Computed values

[HSE06 hybrid DFT] CsNdS2 [R-3m]: ion-clamped dielectric constant = 4.49, optical refractive index = 2.12, birefringence = 0.149, sub-bandgap reflectance = 0.129, electronic part of the polarisability (α_el) = 15.9 Å³ per formula unit
[r2SCAN and r2SCAN+rVV10] BaCu2SSe3Si [P1]: ion-clamped dielectric constant = 6.39, ionic contribution to the dielectric constant = 7.10, optical refractive index = 2.53, birefringence = 0.412, sub-bandgap reflectance = 0.188, electronic part of the polarisability (α_el) = 29.4 Å³ per formula unit
[r2SCAN meta-GGA] α-dilithium oxide: ion-clamped dielectric constant = 2.74, ionic contribution to the dielectric constant = 4.25, optical refractive index = 1.65, birefringence = 0.000, sub-bandgap reflectance = 0.061, electronic part of the polarisability (α_el) = 2.09 Å³ per formula unit; vs experimental value: electronic permittivity = 2.68 (infrared reflectivity), refractive index = 1.644 (at 589.3 nm, 293 K)
[r2SCAN meta-GGA] Ga5P3SSe2 [Pmm2]: ion-clamped dielectric constant = 7.84, ionic contribution to the dielectric constant = 2.86, optical refractive index = 2.80, birefringence = 0.040, sub-bandgap reflectance = 0.224, electronic part of the polarisability (α_el) = 40.1 Å³ per formula unit
[r2SCAN+U and PBEsol+U] MoO6Sr2V [Cmme] (remark: has imaginary modes): ion-clamped dielectric constant = 10.5, optical refractive index = 3.24, birefringence = 1.022, sub-bandgap reflectance = 0.279, electronic part of the polarisability (α_el) = 22.1 Å³ per formula unit, wavenumber of the highest-lying longitudinal polar phonon = 721 cm⁻¹
[HSE06 hybrid DFT] beta-lutetium disilicate: ion-clamped dielectric constant = 2.97, optical refractive index = 1.72, birefringence = 0.055, sub-bandgap reflectance = 0.071, electronic part of the polarisability (α_el) = 13.1 Å³ per formula unit; vs experimental value: Lu2Si2O7 (C2/m): refractive index = 1.74 (Ce-doped)
[r2SCAN meta-GGA] cadmium tetrahydroborate [P42nm] (remark: has imaginary modes): ion-clamped dielectric constant = 2.97, optical refractive index = 1.72, birefringence = 0.024, sub-bandgap reflectance = 0.071, electronic part of the polarisability (α_el) = 9.88 Å³ per formula unit, wavenumber of the highest-lying longitudinal polar phonon = 2548 cm⁻¹
[HSE06 hybrid DFT] rubidium hydrogen selenate [P1]: ion-clamped dielectric constant = 2.32, optical refractive index = 1.52, birefringence = 0.053, sub-bandgap reflectance = 0.043, electronic part of the polarisability (α_el) = 8.19 Å³ per formula unit
[r2SCAN meta-GGA] GeIn2N4Zn [I-42m]: ion-clamped dielectric constant = 7.02, minimum optical phonon frequency at q = 0 = 141 cm⁻¹, maximum phonon frequency ω_max at Γ (with NAC) = 715 cm⁻¹, average frequency ω_avg of the polar lattice vibrations = 403 cm⁻¹
[HSE06 hybrid DFT] CoO24P6Sn2Ti3 [P1]: ion-clamped dielectric constant = 3.45, optical refractive index = 1.86, birefringence = 0.032, sub-bandgap reflectance = 0.090, electronic part of the polarisability (α_el) = 50.4 Å³ per formula unit
[r2SCAN meta-GGA] BiGaO3 [Pmc21]: ion-clamped dielectric constant = 5.15, ionic contribution to the dielectric constant = 44.4, optical refractive index = 2.27, birefringence = 0.194, sub-bandgap reflectance = 0.151, electronic part of the polarisability (α_el) = 8.91 Å³ per formula unit
[HSE06 hybrid DFT] GaO3V [P21/m]: ion-clamped dielectric constant = 3.91, optical refractive index = 1.98, birefringence = 0.155, sub-bandgap reflectance = 0.108, electronic part of the polarisability (α_el) = 6.68 Å³ per formula unit
[r2SCAN+rVV10 and HSE06] copper(II) hexafluoroarsenate [P-1]: ion-clamped dielectric constant = 2.16, ionic contribution to the dielectric constant = 2.16, optical refractive index = 1.47, birefringence = 0.033, sub-bandgap reflectance = 0.036, electronic part of the polarisability (α_el) = 11.7 Å³ per formula unit
[HSE06 hybrid DFT] HfMgO12S3 [R3c]: ion-clamped dielectric constant = 2.40, optical refractive index = 1.55, birefringence = 0.015, sub-bandgap reflectance = 0.046, electronic part of the polarisability (α_el) = 18.7 Å³ per formula unit
[r2SCAN and r2SCAN+rVV10] NPSr3 [Pm-3m]: ion-clamped dielectric constant = 7.34, ionic contribution to the dielectric constant = 66.2, optical refractive index = 2.71, birefringence = 0.000, sub-bandgap reflectance = 0.212, electronic part of the polarisability (α_el) = 20.6 Å³ per formula unit
[HSE06 hybrid DFT] InMoO4 [P-3m1]: ion-clamped dielectric constant = 3.32, optical refractive index = 1.82, birefringence = 0.093, sub-bandgap reflectance = 0.085, electronic part of the polarisability (α_el) = 11.3 Å³ per formula unit
[r2SCAN meta-GGA] TlSCN [Pbcm]: ion-clamped dielectric constant = 4.43, ionic contribution to the dielectric constant = 17.3, optical refractive index = 2.10, birefringence = 0.245, sub-bandgap reflectance = 0.127, electronic part of the polarisability (α_el) = 11.1 Å³ per formula unit
[HSE06 hybrid DFT] B2CaLi4O6 [Pnnm]: ion-clamped dielectric constant = 2.54, optical refractive index = 1.59, birefringence = 0.091, sub-bandgap reflectance = 0.052, electronic part of the polarisability (α_el) = 10.4 Å³ per formula unit
[r2SCAN and HSE06] CuF6Te [P-1]: ion-clamped dielectric constant = 2.80, ionic contribution to the dielectric constant = 10.3, optical refractive index = 1.67, birefringence = 0.115, sub-bandgap reflectance = 0.063, electronic part of the polarisability (α_el) = 10.3 Å³ per formula unit
[r2SCAN+U and HSE06] USiO4 [I41/amd]: ion-clamped dielectric constant = 3.81, ionic contribution to the dielectric constant = 9.04, optical refractive index = 1.95, birefringence = 0.004, sub-bandgap reflectance = 0.104, electronic part of the polarisability (α_el) = 8.87 Å³ per formula unit; vs experimental value: refractive index = 1.83 (coffinite, at 589 nm, average index, synthetic)
[HSE06 hybrid DFT] BiHO6Se2 [Cc]: ion-clamped dielectric constant = 3.62, optical refractive index = 1.90, birefringence = 0.183, sub-bandgap reflectance = 0.097, electronic part of the polarisability (α_el) = 15.7 Å³ per formula unit
[r2SCAN+U and HSE06] cobaltic fluoride [C2/c]: ion-clamped dielectric constant = 2.94, ionic contribution to the dielectric constant = 5.50, optical refractive index = 1.71, birefringence = 0.067, sub-bandgap reflectance = 0.069, electronic part of the polarisability (α_el) = 4.49 Å³ per formula unit; vs experimental value: CoF3 (R-3c): refractive index = 1.726 (at 589 nm, along c)
[r2SCAN and r2SCAN+rVV10] Ag2BaSSe3Si [P1]: ion-clamped dielectric constant = 6.39, ionic contribution to the dielectric constant = 5.18, optical refractive index = 2.53, birefringence = 0.205, sub-bandgap reflectance = 0.188, electronic part of the polarisability (α_el) = 30.6 Å³ per formula unit
[r2SCAN meta-GGA] Zr3SnO8 [I-42m]: ion-clamped dielectric constant = 4.94, ionic contribution to the dielectric constant = 60.4, optical refractive index = 2.22, birefringence = 0.107, sub-bandgap reflectance = 0.144, electronic part of the polarisability (α_el) = 18.5 Å³ per formula unit